Formation energy: calculated and measured

### NaSbF6 (Fm-3m)
| source | value | notes |
|---|---|---|
| expt. | -2060 kJ/mol, or -2.669 eV/atom | formation enthalpy, 298 K |
| r2SCAN | -2.723 eV/atom | calculated |
| LDA | -2.466 eV/atom | calculated |
| PBEsol | -2.543 eV/atom | calculated |

### Fe(OH)2 (P-3m1)
| source | value | notes |
|---|---|---|
| expt. | -136 kcal/mol, or -1.18 eV/atom | formation enthalpy, amakinite |
| expt. | -569 kJ/mol, or -1.179 eV/atom | formation enthalpy, 298.15 K, precipitated |
| expt. | -574 kJ/mol, or -1.19 eV/atom | formation enthalpy, precipitated |
| expt. | -135.62 kcal/mol, or -1.1762 eV/atom | formation enthalpy, 298 K |
| rev-vdW-DF2 | -0.968 eV/atom | calculated |
| PBE | -0.89 eV/atom | calculated |
| r2SCAN | -1.115 eV/atom | calculated |

### Li2CrO4 (R-3)
| source | value | notes |
|---|---|---|
| expt. | -331.9 kcal/mol, or -2.056 eV/atom | formation enthalpy, 298 K |
| r2SCAN | -2.142 eV/atom | calculated |
| r2SCAN+U | -2.08 eV/atom | calculated |

### SrB6 (Pm-3m)
| source | value | notes |
|---|---|---|
| expt. | -50.4 kcal/mol, or -0.312 eV/atom | formation enthalpy, 298 K |
| PBE | -0.453 eV/atom | calculated |
| LDA | -0.463 eV/atom | calculated |
| r2SCAN | -0.527 eV/atom | calculated |

### Hf2Si (I4/mcm)
| source | value | notes |
|---|---|---|
| expt. | -190 kJ/mol, or -0.65 eV/atom | formation enthalpy, 298 K |
| expt. | -188.3 kJ/mol, or -0.6505 eV/atom | formation enthalpy |
| r2SCAN | -0.789 eV/atom | calculated |
| r2SCAN+rVV10 | -0.809 eV/atom | calculated |
| PBE | -0.814 eV/atom | calculated |

### Li4UO5 (I4/m)
| source | value | notes |
|---|---|---|
| expt. | -2639.4 kJ/mol, or -2.7356 eV/atom | formation enthalpy, 298.15 K, solution calorimetry |
| SevenNet-0+D3(BJ) (machine-learned potential) | -2.654 eV/atom | calculated |
| r2SCAN | -2.711 eV/atom | calculated |
| HSE06 | -2.648 eV/atom | calculated |

### CsPO3 (P21/c)
| source | value | notes |
|---|---|---|
| expt. | -1241 kJ/mol, or -2.573 eV/atom | formation enthalpy, 298.15 K, National Bureau of Standards evaluation |
| HSE06 | -2.355 eV/atom | calculated |
| r2SCAN | -2.452 eV/atom | calculated |
| r2SCAN+rVV10 | -2.499 eV/atom | calculated |

### pyrochlore Dy2Sn2O7
| source | value | notes |
|---|---|---|
| expt. | -3072 kJ/mol, or -2.894 eV/atom | formation enthalpy, drop solution calorimetry with the oxides' enthalpies |
| r2SCAN | -2.868 eV/atom | calculated |
| HSE06 | -2.671 eV/atom | calculated |
| r2SCAN0 | -2.881 eV/atom | calculated |

### Li3AlN2 (Ia-3)
| source | value | notes |
|---|---|---|
| expt. | -568 kJ/mol, or -0.981 eV/atom | formation enthalpy, 298 K, calorimetry |
| r2SCAN+rVV10 | -1.025 eV/atom | calculated |
| r2SCAN | -0.995 eV/atom | calculated |

### Mg2C3 (Pnnm)
| source | value | notes |
|---|---|---|
| expt. | 79.5 kJ/mol, or 0.165 eV/atom | formation enthalpy, 298 K |
| expt. | 79.5 kJ/mol, or 0.1648 eV/atom | formation enthalpy, quoted from the NIST-JANAF tables |
| expt. | 80 kJ/mol, or 0.166 eV/atom | formation enthalpy, 298 K |
| HSE06 | 0.125 eV/atom | calculated |
| PBEsol | 0.177 eV/atom | calculated |
| r2SCAN | 0.059 eV/atom | calculated |

### tellurite (TeO2)
| source | value | notes |
|---|---|---|
| expt. | -323 kJ/mol, or -1.12 eV/atom | formation enthalpy, orthorhombic |
| expt. | -77.1 kcal/mol, or -1.11 eV/atom | formation enthalpy, tellurite |
| expt. | -320.7 kJ/mol, or -1.108 eV/atom | formation enthalpy, powder, 298.15 K, acid-solution calorimetry in 5 N HCl |
| r2SCAN+D4 | -1.1 eV/atom | calculated |
| PBE+D3(BJ) | -1.098 eV/atom | calculated |
| r2SCAN | -1.057 eV/atom | calculated |

### pseudobrookite Fe2TiO5
| source | value | notes |
|---|---|---|
| expt. | -1753.5 kJ/mol, or -2.2717 eV/atom | formation enthalpy, pseudobrookite, 298 K |
| PBE | -1.899 eV/atom | calculated |
| HSE06 | -2.286 eV/atom | calculated |
| r2SCAN | -2.266 eV/atom | calculated |

### orthorhombic PdS2 (Pbca)
| source | value | notes |
|---|---|---|
| expt. | -81 kJ/mol, or -0.28 eV/atom | formation enthalpy, 298 K, thermochemical tables |
| expt. | -81.2 kJ/mol, or -0.281 eV/atom | formation enthalpy, 298 K |
| expt. | -78.21 kJ/mol, or -0.2702 eV/atom | formation enthalpy, 298 K, experimental value quoted from the compilation of Kubaschewski et al. |
| PBE0 | -0.413 eV/atom | calculated |
| LDA | -0.367 eV/atom | calculated |
| PBEsol | -0.335 eV/atom | calculated |

### beta-SrSi2
| source | value | notes |
|---|---|---|
| expt. | -120.9 kJ/mol, or -0.4177 eV/atom | formation enthalpy, 298 K, Knudsen effusion mass spectrometry and weight loss |
| PBE | -0.367 eV/atom | calculated |
| HSE06 | -0.337 eV/atom | calculated |
| r2SCAN | -0.413 eV/atom | calculated |

### Na2C2O4 (P21/c)
| source | value | notes |
|---|---|---|
| expt. | -1323 kJ/mol, or -1.714 eV/atom | formation enthalpy, powder, 298.15 K, solution calorimetry |
| expt. | -1318 kJ/mol, or -1.7075 eV/atom | formation enthalpy, 298 K |
| HSE06 | -1.578 eV/atom | calculated |
| PBE | -1.542 eV/atom | calculated |
| r2SCAN | -1.649 eV/atom | calculated |

### RbC8 (Fddd)
| source | value | notes |
|---|---|---|
| expt. | -48.5 kJ/mol, or -0.0559 eV/atom | formation enthalpy, from graphite and excess metal |
| expt. | -47.8 kJ/mol, or -0.055 eV/atom | formation enthalpy |
| PBE | -0.153 eV/atom | calculated |
| PBE0 | -0.032 eV/atom | calculated |
| r2SCAN | -0.059 eV/atom | calculated |